Simulation summary

strontium gallate (SrGa2O4) (P21/c) was studied in Boltzmann equation in r²SCAN, where its relative coherence contribution to the lattice thermal conductivity at 300 K (BTE, r2SCAN) equals 30.85 % and its average relative linewidth ⟨Γ/ω⟩ at 300 K from the r2SCAN phonon Boltzmann equation equals 2.64 %.
Cu4Ca2SiGeS8 (Amm2) was studied in HSE06 hybrid DFT, where its calculated E_gap equals 2.6 eV.
W2MoTe2Se2S2 (P3m1) was studied in r²SCAN+rVV10, where its energy above the convex hull equals 97 meV atom⁻¹, its cohesive energy per atom equals 4.89 eV per atom, its crystallographic density D_x equals 7.93 g/cm^3 and its formation enthalpy with spin-orbit coupling equals -0.496 eV per atom.
Within r²SCAN+D3(BJ), the neutral Ga_i defect in In4Ga4S3Se5 (P3m1) (48-atom cell, from the pure elements) (remark: doubtful: it includes the strain energy of another functional's geometry) is found to have a formation enthalpy of 1.7 eV.
Within r²SCAN + SOC, Ba3Te4O11 (P-1) is found to have a valence-band spin-splitting energy of 0.00 meV, a valence-band spin-splitting coefficient α of 0.00 eV Å, a spin-splitting energy ΔE (CB) of 0.00 meV and a linear spin-splitting coefficient of the conduction band of 0.00 eV Å.
In experiments on AgAlS2 (I-42d), the band gap is 3.19 eV (the energy of the direct band-edge exciton, at 300 K, by thermoreflectance spectroscopy, on a single crystal). chalcopyrite silver thioaluminate (I-42d) (at 1 GPa) was studied in HSE06 hybrid DFT, where its calculated smallest direct gap equals 3.226 eV.
Within r2SCAN meta-GGA, Ta3VRu2 (P4/mmm) is found to have an enthalpy of formation of -0.4 eV per atom.
Bi2ScRhO6 (P21/c) was studied in r2SCAN meta-GGA, where its Sc quadrupolar coupling constant C_Q (absolute value) equals 5.14 MHz, its highest Sc NQR frequency equals 0.998 MHz, its Rh-site V_zz equals 1.37 ×10²¹ V/m² and its (V_xx − V_yy)/V_zz at the Rh site equals 0.44.
K3Ag3CdBr8 (R-3m) was studied in r²SCAN+rVV10, where its energy above the convex hull equals 38 meV atom⁻¹, its cohesive energy per atom equals 2.84 eV per atom and its crystallographic density D_x equals 4.42 g/cm^3.
Cs2KVI6 (Fm-3m) was studied in PBEsol+SOC, where its net magnetic moment μ equals 0.2 μB/atom.
C49-TiSi2 on an O-terminated diamond(110) substrate was studied in r²SCAN with HSE06 band edges (remark: this method failed its lab check), where its n-type Schottky barrier equals 3.80 eV and its p-type Schottky barrier equals 1.50 eV.
SrCaAuSn (F-43m) was studied in r2SCAN meta-GGA, where its unscreened free-carrier plasma energy ħω_p equals 4.46 eV, its lowest plasmon frequency equals 11.13 eV, its Q_LSP (−ε′/ε″) at 633 nm equals 0.25, its percentage of solar radiation absorbed by an opaque slab equals 43 %, its visible transmittance T_vis at a film thickness of 10 nm equals 35 % and its average interband ε₂ between 800 and 2500 nm equals 18.
Experimentally, Pb4Ga4GeS12 (P-421c) has a volume of 23.43 Å³/atom (293 K, diffraction). Pb4Ga4GeS12 (P-421c) was studied in r²SCAN+D3, where its average volume per atom equals 23 Å^3/atom.
Li2Cd2SbP (R3m) was studied in r2SCAN meta-GGA, where its enthalpy of formation equals -0.5 eV per atom.
Within r²SCAN+U and HSE06, Ca3CoNb2O9 (P21/c) is found to have an ε_∞ of 4.38, a lattice contribution to the static dielectric constant of 24.7, a n of 2.09, a birefringence Δn of 0.022, a below-bandgap Fresnel reflectance of 0.125 and an electronic polarizability of 22.7 Å³ per formula unit.
Within r²SCAN with HSE06 band edges, F on O's site in zircon-type LuVO4 (I41/amd) (remark: further charges may be stable) is found to have a 300 K emission peak width (FWHM) for capture of a VBM hole by the 0 charge state of 0.72 eV.